[measured] Sc3Mn2Ga6 (Pnma, 44 atoms per cell, diffraction): cell volume V = 728.7 Å³, or 16.56 Å³ per atom
[measured] FeSn (hexagonal, P6/mmm, Z = 3): cell volume V = 107.7 Å³, or 17.95 Å³ per atom
[measured] BClO2F4 (Cc, 32 atoms per cell, diffraction): cell volume V = 451.5 Å³, or 14.11 Å³ per atom
[measured] Na2CrCl4 (P21/c, 14 atoms per cell, diffraction): cell volume V = 317.7 Å³, or 22.69 Å³ per atom
[measured] TiCl2 (P-3m1, 3 atoms per cell): cell volume V = 64.52 Å³, or 21.51 Å³ per atom
[measured] TaTlS3 (Pnma, Z = 4, diffraction): cell volume V = 459.3 Å³, or 22.97 Å³ per atom
[measured] Cu2MnSn (Fm-3m, Z = 4): cell volume V = 234.9 Å³, or 14.68 Å³ per atom
[measured] EuB6 (cubic, Pm-3m, 7 atoms per cell): cell volume V = 73.3 Å³, or 10.47 Å³ per atom
[measured] UCo3B2 (CeCo3B2 type, P6/mmm, Z = 1): cell volume V = 65.35 Å³, or 10.89 Å³ per atom
[measured] Zn2SnO4 (spinel, Fd-3m, Z = 8): cell volume V = 638.3 Å³, or 11.40 Å³ per atom
[measured] NaLi2BP2O8 (P-1, Z = 2, 293 K, diffraction): cell volume V = 294 Å³, or 10.50 Å³ per atom
[measured] Pr2SnS5 (Pbam, 16 atoms per cell, powder X-ray diffraction): cell volume V = 344.7 Å³, or 21.54 Å³ per atom
[measured] ErPO4 (zircon, I41/amd, Z = 4): cell volume V = 282.9 Å³, or 11.79 Å³ per atom
[measured] CuCr2Se4 (spinel, Fd-3m, Z = 8): cell volume V = 1111 Å³, or 19.83 Å³ per atom
[measured] Cu13Ge3WS16 (P-43n, 66 atoms per cell, 293 K, diffraction): cell volume V = 1194 Å³, or 18.10 Å³ per atom
[measured] NaC5O4N2H5 (P-1, Z = 2, 93 K, diffraction): cell volume V = 358 Å³, or 10.53 Å³ per atom